Simulation summary

formula & space group & case & functional & remark & result & experiment \\
\hline
C$_{11}$H$_{8}$O$_{3}$ & C2/c & - & r2SCAN+rVV10 & - & electron effective mass at 19° from [10$\bar{1}$] 1.2 mₑ; electron mass parallel to the b-axis 1.9 mₑ; electron effective mass at 17° from [101] 11 mₑ & - \\
PdNi$_{3}$N & Cmmm & - & DFT (r2SCAN) & - & on-site magnetic moment m_Pd 0.19 Bohr magnetons; on-site magnetic moment m_N 0.03 Bohr magnetons & - \\
TiBO3 & C2/c & - & r2SCAN+U & - & root-mean-square displacement of oxygen atoms along a at 298 K 0.070 Å; √⟨u_b²⟩ of O at 298 K 0.068 Å; r.m.s. amplitude of thermal vibration of O along the c-axis at T = 298 K 0.079 Å & - \\
AuS & C2/m & - & r2SCAN+D3(BJ) & - & modulus of rigidity (Hill average) 12.81 GPa; VRH Young's modulus 33.95 GPa; relative energy vs. the P21/c polymorph -29.72 meV atom⁻¹; Poisson's ratio (Hill) 0.326 & - \\
ZrTe2S6 & C2/m & -3% biaxial strain in the (001) plane & TASK & - & calculated minimum direct band gap 1.335 eV & - \\
Bi$_{2}$AgSbO$_{6}$ & R3 & - & DFT (r2SCAN) & - & formation energy per atom -1.2 eV atom⁻¹ & - \\
Rh$_{2}$MgLaSi$_{2}$ & P$\bar{3}$m1 & - & DFT (r2SCAN) & - & bare intraband plasma frequency ħω_p 4.64 eV; smallest principal Drude plasma energy ħω_p 3.76 eV; lowest-energy plasmon 15.64 eV; solar absorptance α$_{s}$ (opaque) 48 %; visible light transmission (VLT) through a 10 nm film 31 %; hyperbolic window width 0.00 eV & - \\
amorphous Ti49Nb30Si14W7 oxide & - & - & r2SCAN+rVV10 & a learned potential made the glass & ρ 4.065 g/cc; E-modulus 80.515 GPa; average number of nearest neighbors per cation 5.254; mean bond distance 1.887 Å; E$_{form}$ -2.988 eV atom⁻¹ & - \\
amorphous AlN & - & Ta on Al's site, mean over sites & DFT (r2SCAN) & the same calculation in HSE06 failed its lab check in oxides; a learned potential made the glass & (+2/+1) defect level above the top of the valence band 1.52 eV; (+1/0) defect level above the top of the valence band 1.95 eV; (0/-1) defect level above the top of the valence band 2.63 eV; (+2/0) defect level above the top of the valence band 1.74 eV & - \\
Bi2HfS5 & Cmcm & - & r2SCAN shifted to the HSE06 gap + SOC & - & calculated offset of the absorption onset above the band gap 0.04 eV; energy at which direct absorption first reaches 10 per micrometre 1.86 eV; α at 589 nm (direct transitions only) 19 per μm; ideal solar cell efficiency for a 0.5 μm thick absorber with direct absorption only 29.8 % & - \\
Cr$_{2}$CaSe$_{4}$ & P2/m & - & DFT (r2SCAN) & - & formation energy per atom -1.2 eV atom⁻¹ & - \\
Ga$_{4}$Co$_{2}$Mg$_{2}$SrBa & P4/mmm & superlattice, 2/2 stacking & DFT-PBEsol & - & average volume per atom 21 A^3/atom & - \\
Bi2Se2S & Pnma & S vacancy & r2SCAN+rVV10 with HSE06 band edges & - & no-phonon line energy for hole trapping by the defect in charge state 0 1.03 eV; Franck–Condon relaxation energy on hole trapping by the 0 charge state 0.44 eV; mean phonon energy of the q → q + 1 hole-capture transition with q = 0 9 meV; lower bound on the Huang–Rhys factor S for hole capture in charge state 0 47.1; classical barrier for nonradiative hole capture in charge state 0 0.20 eV; luminescence band maximum for radiative capture of a hole by the defect with charge 0 0.59 eV & - \\
wurtzite GaN & P6$_{3}$mc & - & GAM & - & average volume per atom 12 A^3/atom & volume = 11.52 Å³/atom (diffraction) \\
SrGeOSe2 & P212121 & - & DFT (r2SCAN) & - & powder SHG coefficient 1.19 pm/V; maximum SHG coefficient d for parallel pump and harmonic polarizations 1.62 pm/V; Miller coefficient 0.025 pm/V & - \\
Nb$_{7}$S$_{12}$ & C2/m & free-standing 2D crystal, layer count 2 & r2SCAN+D3(BJ) & - & cleavage energy E$_{cl}$ 0.5 J/m2 & - \\
Al$_{2}$BeSiN$_{4}$ & I$\bar{4}$2m & aluminum-site thulium (Tm$_{\mathrm{Al}}$) & r2SCAN with HSE06 band edges & - & zero-phonon transition energy for electron capture by the q = +1 defect 3.86 eV; reorganization energy for electron capture by the q = +1 defect 0.76 eV; mean energy of the phonons coupled to electron capture by a center of charge +1 82 meV; HR factor S, lower limit (e⁻ capture, charge state +1) 9.3; classical energy barrier to non-radiative electron capture by the defect in charge state +1 3.15 eV; luminescence peak if a centre of charge +1 captures an electron radiatively 3.10 eV & - \\
PtRuYSi$_{2}$ & I$\bar{4}$m2 & - & DFT (r2SCAN) & - & real part ε$_{1}$ of the complex permittivity for 633 nm light 2.8; imaginary part of the dielectric function at 633 nm 19 & - \\
TiCs$_{2}$Se$_{3}$ & Cmcm & fixed Cs$_{2}$ZrSe$_{3}$ cell & AM05 & - & calculated minimum direct band gap 1.135 eV & - \\
Pb$_{3}$GeO$_{6}$ & R$\bar{3}$ & - & MACE-MPA-0 (machine-learned potential) & - & formation energy per atom -1.3 eV atom⁻¹ & - \\
RbZr2(PO4)3 & R-3c & interstitial Rb & r2SCAN with HSE06 band edges & further charges may be stable & number of unpaired electrons in the +1 charge state 0.00; number of unpaired electrons in the 0 charge state 1 & - \\
Bi$_{2}$SrTe$_{4}$ & R$\bar{3}$m & - & r2SCAN+rVV10 & - & electric field gradient V$_{zz}$ at Sr -1.50 ×10²¹ V/m²; Sr quadrupolar asymmetry parameter η$_{Q}$ 0.00; magnitude of e²qQ/h at the Sr site 11.0 MHz; position of the highest-frequency peak in the strontium NQR spectrum 1.84 MHz; electric field gradient V$_{zz}$ at Bi 3.73 ×10²¹ V/m²; Bi quadrupolar asymmetry parameter η$_{Q}$ 0.00 & - \\
TiNb$_{2}$HfO$_{8}$ & Cmm2 & - & DFT-PBEsol & - & frequency of the lowest Γ-point optical mode (negative values denote imaginary frequencies) 76.46 cm^-1 & - \\
(2 3 1)-oriented NiCo$_{4}$ surface & I4/m & - & DFT (r2SCAN) & - & surface energy γ 2.6 J/m2 & - \\
CuTa2O6 & P21/c & - & r2SCAN+U & - & shear modulus of elasticity 79 GPa; E-modulus 209 GPa & - \\
Al$_{2}$FeWSi$_{2}$ & Pmma & - & hybrid DFT (HSE06) & - & calculated VBM–CBM gap 0.6 eV & - \\
Al$_{5}$In$_{2}$P$_{6}$As & R3m & - & DFT-PBEsol & - & formation energy per atom -0.4 eV atom⁻¹ & - \\
Al$_{3}$AsSb$_{2}$ & I$\bar{4}$m2 & uniaxial strain ∥ [001]: +3%, transverse dimensions constant & RS-DDH & - & calculated minimum direct band gap 1.325 eV & - \\
ZnCa$_{2}$AsP & Cmc2$_{1}$ & - & DFT (r2SCAN) & - & bulk-to-shear modulus ratio 1.57; speed of longitudinal sound waves 5.23 km/s; transverse elastic wave velocity v$_{t}$ 3.07 km/s; average elastic wave velocity v$_{m}$ 3.40 km/s; Debye temperature T$_{D}$ 358 K; glass limit of κ$_{lat}$ 0.79 W m-1 K-1 & - \\
(11$\bar{2}$0)-oriented RhTeS$_{2}$ surface & R$\bar{3}$m & 7.1 Å thin film & DFT-PBEsol & - & calculated VBM–CBM gap 0.0 eV & - \\
langasite-type Ba$_{3}$Zn$_{3}$TeO$_{14}$P$_{2}$ & - & for T = 300 K & DFT (r2SCAN) & - & κ$_{ph}$ 1.6 W m-1 K-1; isotopically pure lattice thermal conductivity 1.6 W m-1 K-1; κ$_{ph}$ with boundary scattering for 100 nm grains 1.2 W m-1 K-1; lattice thermal diffusivity α$_{L}$ 0.74 mm²/s; isochoric volumetric heat capacity 2.12 MJ/(m³ K); heat-capacity-weighted anharmonic linewidth-to-frequency ratio in percent 4.5 & - \\
La$_{2}$CaN & R3m & - & r2SCAN+rVV10 & - & Drude plasma frequency 1.44 eV; Fermi velocity v$_{F}$ (rms) 2.94 ×10⁵ m/s; λ × ρ$_{0}$ 73.0 ×10⁻¹⁶ Ω m²; lowest free-carrier plasma energy 1.33 eV; maximum Drude plasma frequency 1.66 eV; ρλ product along the best axis 59.1 ×10⁻¹⁶ Ω m² & - \\